Calculated properties

rhombohedral Y₄N₃ in R-3m, no. 166 / r²SCAN+D4 / magnetic moment: 0.0 Bohr magnetons per atom
tetragonal La₄YCu₅ in P4/mmm, no. 123 / DFT (r2SCAN) / ħω_p (intraband, unscreened): 4.90 eV / smallest eigenvalue of the unscreened plasma frequency tensor: 4.16 eV / first (lowest) plasmon energy: 11.52 eV / Q_LSP (−ε′/ε″) at 633 nm: 0.15 / solar absorptivity of the opaque material: 41 % / luminous transmittance T_lum for a 10 nm thin film: 32 %
monoclinic Hf₂Cr₄Zn₃C₃ in C2/c, no. 15 / DFT (r2SCAN) / 5d-projected local density of states at the Fermi level per eV per hafnium atom: 0.41 / 3d-projected local density of states at the Fermi level per eV per chromium atom: 0.74 / 3d-projected local density of states at the Fermi level per eV per zinc atom: 0.016 / 2p-projected local density of states at the Fermi level per eV per carbon atom: 0.12
cubic calcium scandate (CaSc₂O₄) in Fd-3m, no. 227, self-localized electron / DFT (r2SCAN) (remark: no self-trapped carrier was found) / energy gain upon self-trapping: 0.00 eV
ZrFe2Sn in Fm-3m, on the lattice of ZrRu2Sn / MS-B86bl / near-Fermi-level density of states (DOS, window half-width ≈ 0.2 eV): 1.655 states/eV per atom / average Fermi velocity: 1.472 10⁵ m/s / DOS spin polarization near E_F: -74.43 % / largest single-site spin moment (m_max): 2.370 μB
tetragonal ordered GeTe₀.₅S₁.₅ in I-4, no. 82 / DFT (r2SCAN) / r2SCAN electronic dielectric constant: 6.31
trigonal TaNbSiC₃ in P3m1, no. 156 / PET-OMat-S (machine-learned potential) / volume per atom: 13 Å3/atom
B2 YbZn / DFT (r2SCAN) / λ: 0.15 / relative contribution of the three lowest phonon branches to λ: 50 % / critical temperature for superconductivity: 0.00 K / anisotropic T_c: 0.00 K / γ (with electron-phonon mass enhancement): 4.6 mJ/(K² mol of formula units) / electronic density of states N(E_F) for both spin directions: 0.84 per eV per atom
C13H15F3N2OS in P21 / r²SCAN+rVV10 shifted to the HSE06 gap / lowest photon energy with direct absorption coefficient α_dir ≥ 1 μm⁻¹: 4.98 eV / theoretical absorption onset relative to the band gap: 0.03 eV / lowest photon energy with direct absorption coefficient α_dir ≥ 10 μm⁻¹: 5.43 eV / absorption coefficient at 589 nm from direct transitions: 0.00 per μm / ideal solar cell efficiency for a 0.5 μm thick absorber with direct absorption only: 0.0 %
tetragonal CuZn₂GaTe₄ in I-42m, no. 121, electron carriers / r²SCAN+SOC (remark: The undoped crystal's own electrons and holes change the coefficient by 10 μV/K or more up to 10¹⁸ per cm³ at 900 K, and the second set's often at heavier doping and lower temperature too. Those values hang on the gap, and on giving electrons and holes the same relaxation time. r2SCAN usually makes a gap too narrow. HSE06 gives these bands a gap of 1.54 eV) / S (300 K, doping 1e+18 cm⁻³): -393 μV/K / S (300 K, doping 1e+19 cm⁻³): -206 μV/K / S (300 K, doping 1e+20 cm⁻³): -74 μV/K / S (300 K, doping 1e+21 cm⁻³): -35 μV/K
tetragonal KAlSiS₄ in I-4, no. 82 / r²SCAN+rVV10 / convex hull distance ΔE_hull: 108 meV per atom / cohesion energy: 4.25 eV per atom / D_calc: 2.07 g cm⁻³
LuAu2GaS4 in I-4 / SCAN / theoretical direct band gap: 0.995 eV
tetragonal CuGaAlPN₄ in I-4, no. 82 / DFT (r2SCAN) / formation energy: -0.7 eV per atom
trigonal BaMgAu₂Al₂ in P-3m1, no. 164 / DFT (r2SCAN) / volume per atom: 23 Å3/atom
orthorhombic V₃C in Cmcm, no. 63 / DFT (r2SCAN) / near-Fermi-level density of states (DOS, window half-width ≈ 0.2 eV): 0.482 states/eV per atom
cubic Y2O3 in Ia-3, Ge on Y's site next to Si on Y's site / hybrid DFT (HSE06) (remark: the host may rearrange around Ge_Y–Si_Y(+4)) / E(+3/+4) - E_VBM: 0.22 eV / E_CBM - E(+3/+4): 5.43 eV
Ca9CdO10 in C2/m, Li on Cd's site, in the growth that favours it most / r²SCAN with HSE06 band edges (remark: further charges may be stable) / formation energy with the Fermi level at midgap: 0.02 eV
triclinic ordered Hf₀.₈₇₅Zr₀.₁₂₅O₂ in P1, no. 1, vacant oxygen site, site 1a: 0.19 0.55 0.4 / hybrid DFT (HSE06) / E(+1/+2) - E_VBM: 3.63 eV / E_CBM - E(+1/+2): 2.27 eV / E(0/+1) - E_VBM: 4.11 eV / E_CBM - E(0/+1): 1.80 eV
YMg5Pt2 in Immm / DFT (r2SCAN) / main component V_zz of the EFG tensor at Y: 11.8 ×10²¹ V/m² / asymmetry parameter of the electric field gradient at Y: 0.01
Eu(BH4)2 in Fdd2 / DFT (r2SCAN) / formation energy: -0.4 eV per atom
BaSr2MgSi2O8 in P-3m1 / hybrid DFT (HSE06) / theoretical minimum direct energy gap: 6.83 eV
orthorhombic SrNiSiGe₂ in Fmm2, no. 42 / DFT (r2SCAN) / mean interatomic distance between germanium and its 4 nearest neighbouring atoms: 2.535 Å
tetragonal SrCaNi₂Si₂ in P4mm, no. 99 / PBEsol+DMFT / maximum long-time d-shell magnetic moment in the paramagnetic phase: 0.069 μB / maximum instantaneous local moment of a d shell: 0.964 μB / effective mass enhancement: 1.127
tetragonal Th₅PSe₄ in I4/mmm, no. 139 / r²SCAN+rVV10 / imaginary part of the dielectric constant due to interband transitions at 0.5 eV: 25 / imaginary part of the dielectric constant due to interband transitions at 0.75 eV: 46 / imaginary part of the dielectric constant due to interband transitions at 1 eV: 33 / imaginary part of the dielectric constant due to interband transitions at 1.25 eV: 17 / imaginary part of the dielectric constant due to interband transitions at 1.5 eV: 9.1 / imaginary part of the dielectric constant due to interband transitions at 2 eV: 4.6
MnWF6 in R-3 / r²SCAN+U / effective density of states in the valence band at room temperature: 7e+20 cm⁻³ / separation of the two highest valence bands in the VBM spin channel: 0.00 eV / depth of the opposite-spin valence-band top below the VBM: 0.77 eV
ScMoGa in Imma / DFT (r2SCAN) / bulk resistivity times mean free path along the axis where the product is largest: 20.8 ×10⁻¹⁶ Ω m²
triclinic K₂SiC₂₃N(PF₆)F₆ in P1, no. 1, (010) face, a different cut / r²SCAN+rVV10 (remark: may be polar) / surface formation energy: 0.2 J/m2
Cu3TaSe3S in R3m / r²SCAN+SOC / intrinsic conductivity per unit relaxation time (σ/τ) at T = 900 K: 0.00018 ×10¹⁸ per Ω m s
C22H40N2O4 in P-1 / r²SCAN+rVV10 / effective mass of electrons: 8.50 m_e
rhombohedral Ba₃La₂Ge₂Se₄ in R-3m, no. 166 / r²SCAN+rVV10 / formation energy: -1.9 eV per atom
tetragonal LaRuGe₂Si in I4mm, no. 107 / DFT (r2SCAN) / size of the Ru NMR quadrupolar coupling C_Q: 20.0 MHz / position of the highest-frequency peak in the ruthenium NQR spectrum: 6.00 MHz / main component V_zz of the EFG tensor at Ge: 17.8 ×10²¹ V/m² / asymmetry parameter of the electric field gradient at Ge: 0.13 / size of the Ge NMR quadrupolar coupling C_Q: 84.4 MHz / position of the highest-frequency peak in the germanium NQR spectrum: 14.0 MHz
hexagonal NiSn in P6₃/mmc, no. 194 / DFT (PBEsol) / volume per atom: 17 Å3/atom; vs measured: volume 18.18 Å³/atom (diffraction)